Compound  Symmetry  Case  Method  Remark  Result  experimental value
cubic HfRu(110) contact on rhombohedral RbLuO₂(0001)  -  -  r²SCAN+rVV10 with HSE06 band edges  this method failed a lab check: a barrier's change between two metals on one substrate  φBn 4.42 eV; φBp 0.745 eV  -
Ti₄Sn₂N  Pbam  -  DFT (r2SCAN)  -  N 2p orbital occupancy per atom 4.1; centroid of the occupied N 2p PDOS (EF = 0) -5.54 eV  -
Ag₅PTe₂Se₄  Amm2  -  r²SCAN+rVV10  -  N(EF) with SOC 0.17 per eV per atom  -
Zr2AgAl  Pmm2  -  DFT-PBEsol  -  lowest zone-centre optic mode frequency (negative when imaginary) 78.73 cm^-1  -
Ba₂Cu₂AlF₁₁  P3₂  -  DFT (r2SCAN)  -  energy offset ΔE to the next same-spin valence band 0.03 eV; magnitude of the VBM offset between spin channels 0.01 eV  -
RbCoGaF6  P312  -  PBEsol+DMFT  -  maximum long-time d-shell magnetic moment in the paramagnetic phase 2.929 μB; maximum short-time (τ = 0) d-shell moment 2.941 μB  -
YCuGa₆  P4/mmm  -  DFT (r2SCAN)  -  mean net atomic charge of Y from Bader analysis 1.67 e; mean net atomic charge of Cu from Bader analysis -0.38 e; mean net atomic charge of Ga from Bader analysis -0.21 e  -
Ti₃FeAl₃Ge₂  P6̄2m  -  DFT (r2SCAN)  -  largest sphere-integrated spin magnetisation 1.07 μB  -
Sc4SiSe2S  Fmmm  -  DFT-PBEsol  -  density of states within about 0.4 eV of the Fermi energy 0.384 states/eV per atom  -
antifluorite Li₂O  -  -  r²SCANh  -  electronic contribution to the dielectric constant 2.68; lowest optical phonon frequency at Γ 466 cm^-1; frequency of the highest optical mode at the Γ point (LO–TO splitting included) 746 cm^-1  electronic permittivity = 2.68 (infrared reflectivity)
CoFeAlO₄  P4₁22  evaluated at temperature T = 300 K  r²SCAN+U  -  median phonon mean free path for heat conduction 170 nm; median group speed of heat-conducting phonon modes 4.3 km/s; median relaxation time of heat-carrying phonons 27 ps  -
Y2Mn5Co12  R-3m  (12-32) surface  DFT (r2SCAN)  -  specific surface energy 1.88 J m⁻²  -
Pd₂VO₆  P4₂/mnm  -  hybrid DFT (HSE06)  -  largest unsigned sphere-projected magnetic moment among vanadium sites 0.75 μB  -
Y₂ScGaO  P4/mmm  -  DFT (r2SCAN)  -  N_4d(EF) of Y in states/(eV·Y atom) 0.98; N_3d(EF) of Sc in states/(eV·Sc atom) 1.09; N_4s(EF) of Ga in states/(eV·Ga atom) 0.006; N_4p(EF) of Ga in states/(eV·Ga atom) 0.093; N_2p(EF) of O in states/(eV·O atom) 0.064  -
Y₂LuGaN  P4/mmm  -  DFT-PBEsol  -  volume 20.1 A^3/atom  -
Nb₂Co₄Pt₃  P3̄m1  -  DFT-PBEsol  -  volume 13.4 A^3/atom  -
C₁₆H₈Br₄I₃S₁₂  P1̄  -  r²SCAN+rVV10  -  ε″ (interband, 3 eV) 2.5; ε″ (interband, 5 eV) 2.7  -
Mo₄V₅CrCo₂  C2/m  -  DFT-PBEsol  -  Debye temperature ΘD from the average sound velocity 437.3 K  -
2D heterostructure HfS₂/BiTeCl  -  -  r²SCAN+rVV10  -  interface binding energy 10.7 meV Å⁻²; interlayer distance 3.30 Å; interfacial dipole step ΔV 0.0354 eV  -
UO₃  Pm3̄m  -  r²SCAN+U  -  ρ 6.68 g/cm³; signed distance to the hull of all other phases (positive above) 19 meV/atom  density = 6.67 g/cm³ (δ, X-ray)
orthorhombic SiS₂(010)/cubic CsPbCl₃(100) junction  -  -  r²SCAN+rVV10  -  work of separation W_sep 0.225 J m⁻²; smallest cross-interface atomic separation 3.58 Å; interface dipole barrier 0.188 eV  -
perovskite NaMgH₃  -  CB electrons  HSE06+SOC  -  maximum power factor divided by relaxation time at 300 K 13 ×10¹⁰ W/(m K² s); maximum power factor divided by relaxation time at 600 K 44 ×10¹⁰ W/(m K² s); maximum power factor divided by relaxation time at 900 K 79 ×10¹⁰ W/(m K² s)  -
CaLaCoNbO₆  Pc  -  DFT (r2SCAN)  -  K0 159 GPa  -
Ca₂Cu₂Al₃  C2/m  -  DFT (r2SCAN)  -  minimum copper–aluminum bond distance d_min 2.48 Å; minimum calcium–copper bond distance d_min 2.94 Å  -